DFT results

LiAgInAlO4 (P21/m, no. 11) by DFT-r2SCAN → average volume per atom 11.2 Å³/atom
R3m RbIO3(11-20) on Fd-3m C(110) by r2SCAN+rVV10 → shortest interatomic distance across the interface 1.40 Å
SrYAgSe2S (Cmcm) by DFT-r2SCAN → energy above the hull (EAH) 19 meV per atom, atomization energy per atom 4.59 eV per atom, crystallographic density Dx 5.33 g/cm³
BaAg2SiSe4 (I222, no. 23) by r2SCAN and r2SCAN+rVV10 → largest component of the Pockels tensor 3.27 pm/V, (n³r)_max 54.1 pm/V, maximum electro-optic figure of merit n³r/ε (ε along the field) 4.70 pm/V
MgFeF6 (R-3, no. 148), (0001) in-plane biaxial strain of +2.4% by PBEsol+U → net magnetic moment μ 0.50 Bohr magnetons per atom
Hf5TaC6 (C2/m) by DFT-r2SCAN → computed VBM–CBM gap 0.00 eV
arsenious sulfide (P-1, no. 2), +0.5% uniaxial strain parallel to [010] by rev-vdW-DF2 → average volume per atom 24.3 Å³/atom; vs experiment: unstrained As2S3 (P-1): volume = 24.42 Å³/atom (diffraction)
ZrNi3Si2 (C2/m, no. 12) by DFT-r2SCAN → C11 333 GPa, C12 126 GPa, C13 142 GPa, C22 305 GPa, C23 147 GPa, C33 263 GPa
Li4CrPaO6 (C2, no. 5) by r2SCAN+U → C46 -27.3 GPa
CaPtAg (Imma, no. 74) by DFT-r2SCAN → mean Bader charge on calcium atoms 1.38 e, mean Bader charge on platinum atoms -1.07 e, mean Bader charge on silver atoms -0.31 e
YNbB3 (P21/m, no. 11) by DFT-r2SCAN → average atomic basin volume of yttrium from Bader analysis 15.0 Å3, average atomic basin volume of niobium from Bader analysis 14.4 Å3, average atomic basin volume of boron from Bader analysis 10.5 Å3
Sr2TiPt4Sn3 (P-4m2, no. 115) by DFT-r2SCAN → Ti quadrupolar coupling constant CQ (absolute value) 7.10 MHz, highest nuclear quadrupole resonance frequency of titanium 1.52 MHz